Crystal; Symmetry; Case; lab value; Functional; Result
Be-doped GaAs (10^19.85 cm⁻³) grown at 850 °C with an anion share of 0.5; -; -; -; VASP (PBEsol with hybrid band edges); "log10 of the holes per cm³ 19.84; acceptor level 0.0202 eV; supersaturation -0.100 eV"
Pt4SSe6Te; No. 156; As at the Se position (site 3 of 6), substituted fraction x = 1/24; -; PBE+D3(BJ); density of states within about 0.4 eV of the Fermi level 0.275 states/eV per atom
LiBaAs; No. 187; under 0.5 GPa pressure; -; LDA (VWN); hole mass (harmonic mean over directions) 0.133 m_e
BaPtSe6; No. 148; -; -; r2SCAN+rVV10; net magnetic moment 0.0 μB/atom
3C-SiC; No. 216; -; smallest direct gap = 6.0 eV (cubic, 300 K); PBE+D3(BJ); computed smallest direct gap 4.550 eV
TiSi5O12; I222; -; -; DFT (r2SCAN); "density 2.58 g/cm³; energy above competing phases 45 meV/atom; cohesive energy 6.48 eV/atom"
rock-salt HfN; Fm-3m; -; -; DFT (r2SCAN); "electron-phonon coupling constant λ 0.969; electrons' mean free path at 300 K 4.324 nm"
Ge2Si3; No. 166; neutral Ge vacancy (site 2 of 2), cell size N_atoms = 30; -; DFT (LDA); computed gap between filled and empty levels 0.000 eV
Rb2Pt3Te4; No. 69; -; -; r2SCAN+rVV10; volume 31 Å³/atom
SrCaF4; No. 166; gap: HSE06, wavelength: 589, thickness: 500; -; an independent-particle absorption spectrum (r2SCAN, shifted to HSE06's gap); Abbe number 105.9
SiGe; No. 187; -; -; SevenNet-l3i5 (machine-learned potential); volume 22 Å³/atom
SrCaH2F2; No. 11; -; -; hybrid DFT (HSE06); computed band gap 5.6 eV
TaW2Ti; No. 47; -; -; DFT-PBEsol; "density 15.41 g/cm³; mean distance to the nearest neighbour 2.742 Å; lattice constant a 3.165 Å; lattice constant b 4.479 Å; lattice constant c 4.535 Å; mean distance from the Ti site to its 8 nearest neighbours 2.754 Å"
HgAl2CrF8; No. 65; -; -; r2SCAN+U; computed least direct gap 2.67 eV
wurtzite AlN; P63mc; +1.5% uniaxial strain along [1-100]; unstrained AlN (P63mc): volume = 10.43 Å³/atom (diffraction); MEAM (force field); volume 10 Å³/atom
xenotime-type LuAsO4; -; -; -; hybrid DFT (HSE06); net magnetic moment 0.0 μB/atom